Simulation summary

When Rb₂ClF [P4/mmm, #123] is calculated with PBEsol+D3, the cell volume per atom is 29.4 Å3/atom.

When B2 RuGa [Pm-3m] is calculated with r²SCAN, the cell volume per atom is 13.5 Å3/atom. In the lab, it shows a volume of 13.64 Å³/atom (diffraction).

When Na3AuS2 [R-3c] is calculated with r2SCAN+rVV10, the cell volume per atom is 22.7 Å3/atom. As measured, it has a volume of 23.31 Å³/atom (diffraction).

When Pb2MgF6 [C2/c] is calculated with HSE06, the cell volume per atom is 14.3 Å3/atom.

We ran HSE06+D3 on TlPb2O2Br [Cmcm] and found that its cell volume per atom is 27.1 Å3/atom.

We ran PBE on LaNi [Cmcm, #63] and found that its cell volume per atom is 23.0 Å3/atom.

We ran r²SCAN on Li₂Er₃Rh₅ [R3̄m, #166] and found that its cell volume per atom is 16.7 Å3/atom.

When KPb₂ [I4/mcm, #140] is calculated with PBE, the cell volume per atom is 42.3 Å3/atom. Experiment gives KPb2 (P63/mmc) a volume of 34.44 Å³/atom (diffraction).